Simulation summary

Q: What does r²SCAN give for AgSb3S5 in C2/m?
A: The computed energy band gap is 0.40 eV.

Task: estimate the SOGGA result for C54 TiGe₂.
Answer: V/N 15.3 Å3/atom
When it is measured, the volume is 15.97 Å³/atom (diffraction).

Q: What does r²SCAN+rVV10 give for C₂H₅Cl₃O in Pca2₁, no. 29?
A: The ratio of bulk to shear moduli (K/G) is 2.34, the longitudinal sound velocity is 2.86 km/s, the transverse acoustic velocity is 1.49 km/s, the Debye velocity is 1.67 km/s, the θ_Debye is 208 K and the minimum lattice thermal conductivity is 0.57 W m-1 K-1.

Task: estimate the r²SCAN result for lacunar spinel GaV₄S₈ in F4̄3m, no. 216.
Answer: real part of the dielectric constant at a wavelength of 633 nm 7.5 and imaginary part of the dielectric constant at a wavelength of 633 nm 9.6